Calculated properties

Within PBEsol, the gallium antimonide GaSb (+0.8% biaxial strain parallel to (111)) is found to have a minimum optical phonon frequency ω_min at the Γ point (imaginary modes negative) of 215.7 1/cm, an average lattice thermal conductivity at 300 K of 30.27 W/(m·K), a phonon thermal conductivity perpendicular to the c-axis at 300 K of 29.88 W/(m·K), a lattice thermal conductivity parallel to c (300 K) of 31.03 W/(m·K) and an orientation-averaged phonon thermal conductivity at 300 K for isotopically pure material of 31.03 W/(m·K). When GaSb (F-43m) is measured, the thermal conductivity is 36 W/(m K) (1.5e+17 carriers per cm³, 300 K, p-type). When unstrained GaSb (F-43m) is measured, the thermal conductivity is 36 W/(m K) (300 K, handbook value). When unstrained GaSb (cubic, F-43m) is measured, the thermal conductivity is 0.35 W/(cm K) (298 K). O vacancy in triclinic WO3 (P-1) (site 2i at 0.22 0.03 1.01) was studied in HSE06 (remark: further charges may be stable), where its E(+2/+1) - E_VBM equals 2.93 eV, its E_CBM - E(+2/+1) equals 0.04 eV, its E(+1/0) - E_VBM equals 2.97 eV and its E_CBM - E(+1/0) equals 0.00 eV.